Crystal, Symmetry, System, Functional, Remark, Result, expt.
orthorhombic Pd8GaTe2, "Immm, #71", -, DFT-r2SCAN, -, occupation n_5s per Te atom 1.7; normalized first moment of the occupied Te 5s projected density of states about EF -12.88 eV; occupation n_5p per Te atom 4.0; normalized first moment of the occupied Te 5p projected density of states about EF -5.17 eV, -
orthorhombic Ba2Au3Sn, "Pmm2, #25", -, DFT-r2SCAN, -, luminous transmittance of a 10 nm thick film 39 %; hyperbolic window width 0.00 eV; average interband ε₂ between 800 and 2500 nm 24, -
hexagonal Sr3SbBO3, "P63/mmc, #194", substitutional carbon impurity at the antimony site, r²SCAN with HSE06 band edges, -, unpaired-spin count for q = +2 3; unpaired-spin count for q = +1 2; unpaired-spin count for q = 0 1; unpaired-spin count for q = -1 0.00, -
film of SiO2 (01-11) (P3221) on RuSi (110) (P213), -, -, r²SCAN+rVV10, -, d_min (film–substrate) 1.68 Å, -
tetragonal Sr2PdZn4Si3, "P-4m2, #115", -, DFT-r2SCAN, -, DOS(EF) 0.34 per eV per atom, -
hexagonal Ni5Si3, "P63/mcm, #193", -, PBEsol+DMFT at 600 K with a fixed double counting, -, "smaller of the magnetic-ion shares of the valence and conduction band edge states in DMFT, taken as 0 when no gap exists or a wide band sets it 0.00 %", -
rhombohedral BaBi2US6, "R-3, #148", -, r²SCAN+rVV10, -, electron DOS mass mde 6.9 m_0; CB effective density of states at 300 K 4.6e+20 cm⁻³; separation between the lowest conduction band and the next one of the same spin 0.27 eV; energy separation to the opposite-spin conduction band minimum 0.61 eV; effective mass of a hole (m*h) 3.5 m_0; hole DOS mass mdh 5.3 m_0, -
Cmcm HfGe2(001) on C2/c Nb2O5(100), -, -, r²SCAN+rVV10, -, d_min (film–substrate) 2.00 Å; interfacial dipole shift -0.762 eV, -
monoclinic Ba2CN2Cl2, "C2/m, #12", -, DFT-PBEsol, -, ΘD (elastic) 211.2 K, -
film of BaPbO3 (001) (Imma) on InP (110) (F-43m), -, -, r²SCAN+rVV10, -, interface separation energy 2.40 J/m2; d_min (film–substrate) 1.59 Å; interfacial dipole shift 0.859 eV, -
cubic La3Au3Bi4, "I-43d, #220", electron carriers, HSE06 + spin-orbit coupling, -, "S (600 K, doping 1e+18 cm⁻³) -406 μV/K; S (600 K, doping 1e+19 cm⁻³) -375 μV/K; S (600 K, doping 1e+20 cm⁻³) -197 μV/K; S (600 K, doping 1e+21 cm⁻³) -62 μV/K", -
Sr4Ag2Au5, P2/m, -, DFT-r2SCAN, -, smallest silver–silver separation d_min 2.65 Å; nearest-neighbour Ag–Au distance 2.72 Å; smallest gold–gold separation d_min 2.80 Å; nearest-neighbour Sr–Au distance 3.12 Å, -
tetragonal trivanadium silicide, "I-42m, #121", -, DFT-r2SCAN, -, crystallographic density Dx 5.697 g/cm^3; mean NN distance 2.384 Å; cell length a 9.344 Å; c 4.832 Å; average V-site bond length (first coordination sphere) 2.694 Å, "V3Si (cubic, Pm-3n): density 5.74 g/cm³ (theoretical density)"
C24H38N2O4, P-1, -, r²SCAN+rVV10, -, average Bader volume of C 9.3 Å³; average Bader volume of H 6.3 Å³; average Bader volume of O 17.8 Å³; average Bader volume of N 10.1 Å³, -
rhombohedral ordered MgSe0.5S0.5, "R-3m, #166", "interstitial hydrogen, in the growth that favours it most", r²SCAN with HSE06 band edges, further charges may be stable, "formation energy (charge +1, Fermi level at VBM) 0.62 eV; formation energy (charge -1, Fermi level at VBM) 4.91 eV", -
monoclinic AgMgZnF6, "C2/c, #15", at 300 K, DFT-r2SCAN, -, median phonon mean free path for heat conduction 16 nm; median phonon group velocity (heat-carrying modes) 2.2 km/s; median τph (heat carriers) 6.8 ps, -
tetragonal Ca2ZnIn5, "I4/mmm, #139", -, DFT-r2SCAN, -, (ρλ)_max (worst transport axis) 13.1 ×10⁻¹⁶ Ω m², -
monoclinic CsBaSbSe4, "P21/m, #11", -, r²SCAN+rVV10, -, occupation n_5p per Cs atom 6.0; mean energy of the filled cesium 5p states measured from the valence band edge -7.76 eV; occupation n_5p per Ba atom 6.0; mean energy of the filled barium 5p states measured from the valence band edge -12.24 eV; occupation n_5s per Sb atom 1.4; mean energy of the filled antimony 5s states measured from the valence band edge -10.28 eV, -
orthorhombic PmLuSe3, "Cmcm, #63", -, r²SCAN+rVV10, -, hole eff. mass (c direction) 0.29 m_0; mh* (∥ b) 1.1 m_0; hole mass along the a-axis 1.4 m_0, -
zinc-blende indium(III) phosphide, -, "tin–vacancy pair moving on the indium sublattice, doubly negative", DFT-r2SCAN, this method missed its lab check, three-dimensional diffusion barrier 1.96 eV, -
cubic Sc4Ir7As6, "Im-3m, #229", -, DFT-r2SCAN, -, mean atomic volume 16 Å3/atom, -
monoclinic Na3Co(AsO4)(CO3), "P21, #4", -, r²SCAN+U, -, average partial charge on sodium by Bader partitioning 0.89 e; average partial charge on cobalt by Bader partitioning 1.44 e; average partial charge on carbon by Bader partitioning 2.34 e; average partial charge on arsenic by Bader partitioning 2.80 e; average partial charge on oxygen by Bader partitioning -1.32 e, -
monoclinic Ba2InSe4, "P21/m, #11", -, r²SCAN+rVV10, -, ΔHf -1.6 eV per atom, -
orthorhombic selenium(IV) oxide, "Pmc21, #26", at 4 GPa, PET-OMAD-S+D3(BJ) (machine-learned potential), -, mean atomic volume 12 Å3/atom, "SeO2 (P42/mbc) at ambient pressure: volume 14.58 Å³/atom (139 K, diffraction)"